First-principles data

Task: estimate the vdW-DF2 result for VNO2F6 (space group Cmmm, orthorhombic) (at a pressure of 3 GPa).
Answer: computed smallest direct gap 2.818 eV

Task: estimate the LMBJ result for Cs2CaSe2 (space group Ibam, orthorhombic).
Answer: computed smallest direct gap 4.027 eV

Q: What does WC give for KLiPdF6 (space group P312, trigonal) (using the RbLiPdF6 cell parameters)?
A: The computed smallest direct gap is 2.334 eV.

Q: What does HSE06 give for Zn2Mg2SeTe3 (space group R3m)?
A: The computed smallest direct gap is 2.409 eV.

Task: estimate the revPBE0 result for InAlN2 (space group I-42d, tetragonal) (-0.5% uniaxial deformation along [001]).
Answer: computed smallest direct gap 3.234 eV
As measured, Al0.5In0.5N (alloy, wurtzite, P63mc) has an optical gap of 2.56 eV (film, sputtered on sapphire, degenerate n-type 10^20-10^21 cm-3, Burstein-Moss shifted).

Q: What does HSE06 give for c-hafnium(IV) nitride?
A: The computed smallest direct gap is 1.953 eV and the hole mass (harmonic mean over directions) is 0.483 m_e.
Experimentally, Hf3N4 (I-43d) has a band gap of 1.8 eV (cubic (c-Hf3N4)).

Q: What does LAK give for BaWSe4 (space group I4_1/amd, tetragonal) (biaxially strained by +1% in the (001) plane)?
A: The computed smallest direct gap is 1.355 eV.

Task: estimate the evGW@r2SCAN result for MgSn3O4 (space group Pmm2).
Answer: computed smallest direct gap 2.879 eV

Task: estimate the PBEsol result for Y6WO12 (space group R-3, rhombohedral) (+1.2% uniaxial deformation along [0001]).
Answer: computed smallest direct gap 3.170 eV

Q: What does PBE0 give for Na4H4TeS3 (space group P1)?
A: The computed smallest direct gap is 2.725 eV.

Q: What does vdW-DF give for hafnium molybdate (space group P-3m1, trigonal) (remark: doubtful: it relaxed to a cell whose proportions differ from the given one's by over 8%)?
A: The computed smallest direct gap is 3.140 eV.

Task: estimate the r2SCAN result for 27R-SiC (space group R3m) (-0.8% biaxial strain in the (0001) plane).
Answer: computed smallest direct gap 3.615 eV
In experiments on unstrained SiC (3C, F-43m), the smallest direct gap is 6.0 eV (298 K).

Q: What does DD-RSH-CAM give for InGaCdO4 (space group R3m) (on the lattice of InGaZnO4)?
A: The computed smallest direct gap is 3.771 eV.

Q: What does r2SCAN give for NaCdI3 (space group R-3, rhombohedral) (biaxially strained by +1% in the (0001) plane)?
A: The computed smallest direct gap is 2.923 eV.

Task: estimate the HSE06 result for kesterite CZTS (+2% uniaxial deformation along [001]).
Answer: computed smallest direct gap 1.442 eV, energy relative to the unstrained cell 1.347 meV/atom and uniaxial stress, positive in tension 1.087 GPa

Task: estimate the DD-r2SCANH result for Ba3Lu4O9 (space group R3, rhombohedral) (+1.5% uniaxial deformation along [1-100]).
Answer: computed smallest direct gap 6.020 eV
As measured, unstrained Ba3Lu4O9 (R3) has a band gap of 5.64 eV (powder, diffuse reflectance).

Task: estimate the DD-PBE0 result for Ba2CdWO6 (space group I4/m) (at 6 GPa).
Answer: computed smallest direct gap 5.361 eV

Q: What does HSE06 give for CsRbLiRhBr6 (space group P3m1, trigonal) (biaxially strained by +3% in the (11-20) plane)?
A: The computed smallest direct gap is 2.939 eV.

Task: estimate the HSE06 result for Mg7Se5Te2 (space group R3m) (+1% uniaxial strain along [11-20]).
Answer: computed smallest direct gap 2.412 eV

Task: estimate the HSEsol result for NaInS2 (space group P3m1, trigonal).
Answer: computed smallest direct gap 2.873 eV

Task: estimate the HSE06 result for Zn3Se2Te (space group Imm2, orthorhombic).
Answer: computed smallest direct gap 1.993 eV

Task: estimate the HISS result for In2AlBAs4 (space group Amm2, orthorhombic) (using the In2AlBP4 cell parameters).
Answer: computed smallest direct gap 0.784 eV

Q: What does B1WC give for Cd4HgTe2Se3 (space group Cm, monoclinic)?
A: The computed smallest direct gap is 0.589 eV.

Q: What does r2SCAN give for Al2PSb (space group Pmc2_1, orthorhombic) ((001) biaxial strain, ε∥ = +1%, ε⊥ = 0)?
A: The computed smallest direct gap is 1.155 eV.